First-principles data

DFT-r2SCAN predicts that ScTa3C4 (Cmmm) has an electron occupation of the 3d subshell per scandium atom of 1.9, an electron occupation of the 5d subshell per tantalum atom of 3.6, an electron occupation of the 2p subshell per carbon atom of 3.4 and a barycentre of the filled part of the C 2p band referenced to the Fermi energy of -4.18 eV.
DFT-HSE06 predicts that 1:2 ordered perovskite barium cobalt niobate(101̄1) surface (terminated by half a plane of CoO₂ over BaO, from the bulk band edges) has a surface electron affinity (EA) of 2.23 eV.
DFT-PBEsol gives CoPt₂Cu₂ (P3̄m1) a DOS near EF (about ±0.2 eV) of 0.802 states/eV per atom, a spin polarization near EF of -53.59 % and a maximum atom-resolved spin moment of 1.869 Bohr magnetons.
HSE06 + SOC predicts that holes in ZnSnP2 (P-4m2) has a thermopower S with 1e+18 carriers/cm³ at 900 K of 668 μV K⁻¹, a thermopower S with 1e+19 carriers/cm³ at 900 K of 471 μV K⁻¹, a thermopower S with 1e+20 carriers/cm³ at 900 K of 279 μV K⁻¹ and a thermopower S with 1e+21 carriers/cm³ at 900 K of 115 μV K⁻¹.
DFT-HSE06 gives Hf₂ZrSe₆ (C2/m) a theoretical Eg (monolayer) of 1.25 eV.
DFT-r2SCAN gives TaPd₄Au₃ (C2/m) a bandgap calculated with spin–orbit coupling (SOC) of 0.00 eV.
r2SCAN+rVV10 gives the R3̄c Ga₂O₃(011̄2)/Pna2₁ ZnGeN₂(010) interface an ideal work of separation (W_sep) of 3.05 J m⁻², a minimum atom–atom distance between film and substrate of 1.83 angstrom and an interfacial dipole of -0.37 eV.
DFT-r2SCAN predicts that Cu₄Zn₄Al (I4/mmm) has a Drude plasma energy ħΩ_p of 8.64 eV, a root-mean-square Fermi velocity of 12.6 ×10⁵ m/s, an electrical resistivity times electron MFP of 8.53 ×10⁻¹⁶ Ω m², a lowest plasma frequency ωp of 8.30 eV, an ωp,max of 8.80 eV and a ρλ product along the best axis of 8.31 ×10⁻¹⁶ Ω m².
DFT-r2SCAN gives Ca₄AsPF₂ (Pmm2) a crystal density of 2.905 g/cm³, a ⟨dNN⟩ of 2.630 angstrom, a cell parameter a of 3.930 angstrom, a unit-cell parameter b of 4.305 angstrom, a cell length c of 10.28 angstrom and an average bond length from P to its 7 closest atoms of 2.956 angstrom.
rSCAN gives CaSn₂Te₃ (P3̄m1) a strong optical absorption onset E_onset at 10 μm⁻¹ of 1.581 eV, a power reflection coefficient at 589 nm of 54.44 %, a refractive index at 589 nm of 5.809, a k at 589 nm of 2.154, a refractive index at 193 nm of 0.951 and a k at 193 nm of 1.507.
HSE06 + SOC gives the GaN–In₀.₁₂₅Al₀.₆₈₇₅Ga₀.₁₈₇₅N heterointerface (substrate: GaN(101̄0)) a CBO (In₀.₁₂₅Al₀.₆₈₇₅Ga₀.₁₈₇₅N relative to GaN) of 0.274 eV and a theoretical energy gap of GaN of 3.222 eV.
DFT-HSE06 predicts that LaScZn₄ (P6/mmm) has an average volume per atom of 20.8 A^3/atom.
DFT-r2SCAN gives IrGe (Pnma) a bulk modulus B0 of 184 GPa.
DFT-r2SCAN predicts that Nd₄B₄O₁₁F₂ (C2/c) has a stiffness matrix element C11 of 262 GPa, a stiffness matrix element C12 of 94.0 GPa, a stiffness matrix element C13 of 85.1 GPa, a stiffness matrix element C22 of 258 GPa, a stiffness matrix element C23 of 117 GPa and a stiffness matrix element C33 of 255 GPa.
DFT-r2SCAN gives Cr₂MnB₂ (P4/mbm) a ΔEf of -0.35 eV atom⁻¹.
DFT-r2SCAN gives Fe₃Co₅ (R3̄m) an unscreened free-carrier plasma energy ħω_p of 7.17 eV, a lowest plasmon energy of 8.81 eV, a negative of the ratio of the real to the imaginary part of the permittivity at 633 nm of 0.14, a solar absorptance of an opaque sample of 35 %, a luminous transmittance of a 10 nm thick film of 27 % and a hyperbolic bandwidth of 0.00 eV.
r2SCAN+rVV10 gives ZrTiSe₄ (P2/m) an ε′(633 nm) of 0.92 and an ε″(633 nm) of 17.
DFT-r2SCAN predicts that Ca₂Mn₂C₃ (C2/m) has a stiffness matrix element C46 of 9.2 GPa.
r2SCAN+rVV10 predicts that Tl₄HgBr₆ (P4/mnc) has a bulk-to-shear modulus ratio of 2.14, a longitudinal sound velocity of 2.23 km s⁻¹, a sound velocity vT (shear mode) of 1.20 km s⁻¹, an average sound speed v_avg of 1.34 km s⁻¹, a Debye temperature (ΘD) of 127 K and a κph,min of 0.26 W m-1 K-1.
DFT-r2SCAN predicts that BaGd2Si3O10 (P21/m) has an unsigned quadrupole coupling constant (QCC) of Gd of 367 MHz and a maximum gadolinium nuclear quadrupole resonance (NQR) frequency of 194 MHz.
In the lab, Bi2Te3 (R-3m) shows a longitudinal speed of sound of 2600 m/s, or 2.6 km/s (bulk reference value), a transverse speed of sound of 1.55 km/s (polycrystal, 300 K, resonant ultrasound), a mean speed of sound of 1.75 km/s (powder, 20 K, Debye average from the Debye level in nuclear inelastic scattering) and a Debye temperature of 155 K (calorimetric, low-temperature limit). r2SCAN+rVV10 predicts that Bi2Te3 (R3m) has a bulk-to-shear modulus ratio of 1.83, a longitudinal sound velocity of 2.57 km s⁻¹, a sound velocity vT (shear mode) of 1.44 km s⁻¹, an average sound speed v_avg of 1.61 km s⁻¹, a Debye temperature (ΘD) of 146 K and a κph,min of 0.28 W m-1 K-1.
r2SCAN + SOC predicts that CoNi2Pt3 (Cmmm) has a spin magnetisation of 0.75 T.
DFT-r2SCAN gives NaGeS₂ (P2/m) an average volume of sodium atoms by Bader partitioning of 9.6 Å³, an average volume of germanium atoms by Bader partitioning of 15.3 Å³ and an average volume of sulfur atoms by Bader partitioning of 34.7 Å³.
r2SCAN+rVV10 predicts that C₁₁H₈BrN₃O (P1̄) has an energy separation between the two highest valence bands of 0.31 eV.